DFT results

[r²SCAN] Ac(CN2)F (space group Cmcm): electron effective mass = 0.83 electron masses
[r2SCAN+rVV10] K2LiCdBr5 (space group Cmc21): electron effective mass = 0.43 electron masses
[PBEsol] FeGa₃ (space group P4₂/mnm), [100], [001] shear strain component = +2.25%: electron effective mass = 0.89 electron masses
[r2SCAN+rVV10] Tl2OsBr6 (space group I4/mmm): electron effective mass = 3.50 electron masses
[r²SCAN] half-Heusler FeZrTe: electron effective mass = 1.40 electron masses
[r²SCAN] KPbVO₄ (space group Pnma): electron effective mass = 4.70 electron masses
[PBEsol] Ba2MnP2O8 (space group C2/m), +1.6% biaxial strain in the (001) plane, other dimensions held: electron effective mass = 1.87 electron masses
[r²SCAN] SrGa₃Al₉O₁₉ (space group P6₃/mmc): electron effective mass = 0.48 electron masses
[HLE16] Mg₂ZnHgS₄ (space group P4̄2m): electron effective mass = 0.32 electron masses
[r2SCAN+rVV10] C₁₂H₁₂O₂ (space group P2₁/c): electron effective mass = 1.90 electron masses
[PBEsol+U] Cs5AuO2Te (space group P4/mmm) (remark: doubtful): electron effective mass = 0.56 electron masses
[r²SCAN] Nd₂Cu₂O₂SeS (space group P4mm): electron effective mass = 0.40 electron masses
[r2SCAN+rVV10] ZnIn₂Se₃S (space group P1): electron effective mass = 0.17 electron masses
[TM] Ra₄As₃PH₄ (space group R3m): electron effective mass = 0.47 electron masses
[LDA (VWN)] 3R-MoSe₂ (space group R3m), +1% [0001] uniaxial strain: electron effective mass = 0.57 electron masses; vs experiment: MoSe2 (1H monolayer, P63/mmc): electron mass = 0.8 m_e (monolayer, temperature dependence of Shubnikov-de Haas oscillation amplitude)
[mTASK] Ca2GaNbO6 (space group I4/m) (remark: doubtful): electron effective mass = 2.17 electron masses
[PBEsol] YSc₂InN₄ (space group Pmmm): electron effective mass = 0.27 electron masses
[LDA] AgAlSiTe4 (space group I-4): electron effective mass = 0.39 electron masses
[r2SCAN+rVV10] Rb₃K₃CdBr₈ (space group R3̄m): electron effective mass = 0.52 electron masses
[r2SCAN+rVV10] Tl₂ScSbTe₄ (space group P2/m): electron effective mass = 0.30 electron masses
[LDA] Sc2InGaO6 (space group R3), R3 order with 67% unlike pairs: electron effective mass = 0.43 electron masses
[r²SCAN] SrHgCd2F8 (space group Pmmm): electron effective mass = 0.51 electron masses
[r²SCAN] Rb₂HfF₆ (space group P4₂/mnm): electron effective mass = 0.61 electron masses
[r²SCAN] Ba3ZrTi2O9 (space group P-3m1): electron effective mass = 0.78 electron masses
[TM] Ca3SeO6 (space group R-3): electron effective mass = 0.61 electron masses
[r²SCAN] InI₂ (space group Pnna): electron effective mass = 0.65 electron masses
[r2SCAN+rVV10] Cd3ZnSe4 (space group P-43m): electron effective mass = 0.11 electron masses
[r2SCAN+rVV10] LiPbSeI (space group R3m): electron effective mass = 0.34 electron masses
[r²SCAN] Pb₂GdTaO₆ (space group C2/m): electron effective mass = 0.37 electron masses
[r2SCAN+rVV10] RbZnSbCl₆ (space group P312): electron effective mass = 1.70 electron masses
[r²SCAN] KCdAsO₄ (space group R3̄): electron effective mass = 0.46 electron masses
[r2SCAN+U] Ra₂DyCu₂CoO₇ (space group Pmmm): electron effective mass = 0.70 electron masses